At the PET-OMAD-S+D3(BJ) (machine-learned potential) level, 2H-WSe2 (-1.5% uniaxial strain along [11-20]) shows a direction-averaged lattice contribution to the thermal conductivity at 300 K of 43.87 W/m·K, a 300 K lattice thermal conductivity (LTC) transverse to the c axis of 63.00 W/m·K, a κph ∥ c at 300 K of 5.602 W/m·K and a direction-averaged lattice contribution to the thermal conductivity at 300 K with every element isotopically pure of 48.27 W/m·K. When unstrained WSe2 (P63/mmc) is measured, the thermal conductivity is 40 W/(m K) (in the basal plane, 295 K, time-domain thermoreflectance) and the thermal conductivity is 2 W/(m K) (along c, bulk). According to PET-OMAD-S+D3(BJ) (machine-learned potential), 1T-SnS2 (-1% uniaxial strain along [1-100]) has a direction-averaged lattice contribution to the thermal conductivity at 300 K of 10.22 W/m·K, a 300 K lattice thermal conductivity (LTC) transverse to the c axis of 13.89 W/m·K, a κph ∥ c at 300 K of 2.887 W/m·K and a direction-averaged lattice contribution to the thermal conductivity at 300 K with every element isotopically pure of 10.51 W/m·K. Measurements on SnS2 (P-3m1) find a thermal conductivity of 3.45 W/(m K) (nanostructure, 16 nm, in the basal plane, 295 K, microfabricated thermoelectric measurement platform). According to PET-OMAD-S (machine-learned potential), rhombohedral AlLaO3 in R-3c (-0.8% uniaxial strain along [0001]) has a direction-averaged lattice contribution to the thermal conductivity at 300 K of 7.045 W/m·K, a 300 K lattice thermal conductivity (LTC) transverse to the c axis of 6.377 W/m·K, a κph ∥ c at 300 K of 8.383 W/m·K and a direction-averaged lattice contribution to the thermal conductivity at 300 K with every element isotopically pure of 7.051 W/m·K. As measured, unstrained AlLaO3 (R-3c) has a thermal conductivity of 0.32 W/(cm K) (single crystal, substrate at superconducting YBCO bolometer operating temperature). At the PET-MAD-S 1.6+D3(BJ) (machine-learned potential) level, hexagonal Ga3P2As in P6_3mc shows a direction-averaged lattice contribution to the thermal conductivity at 300 K of 40.62 W/m·K, a 300 K lattice thermal conductivity (LTC) transverse to the c axis of 44.78 W/m·K, a κph ∥ c at 300 K of 32.32 W/m·K and a direction-averaged lattice contribution to the thermal conductivity at 300 K with every element isotopically pure of 42.16 W/m·K. According to PET-OMat-S (machine-learned potential), wurtzite MgS has a direction-averaged lattice contribution to the thermal conductivity at 300 K of 33.76 W/m·K, a 300 K lattice thermal conductivity (LTC) transverse to the c axis of 32.97 W/m·K, a κph ∥ c at 300 K of 35.34 W/m·K and a direction-averaged lattice contribution to the thermal conductivity at 300 K with every element isotopically pure of 35.44 W/m·K.